First-principles data

pyrite-type manganese ditelluride [Pa3̄, no. 205]
functional: B3LYP
spin magnetic moment of Mn: 4.53 Bohr magnetons
experiment: ordered moment 4.28 μB (for Mn, 4 K, neutron diffraction)

NiAs-type cobaltous sulfide [P6₃/mmc, no. 194]
functional: DFT (r2SCAN)
(ρλ)_max (worst transport axis): 28.0 ×10⁻¹⁶ Ω m²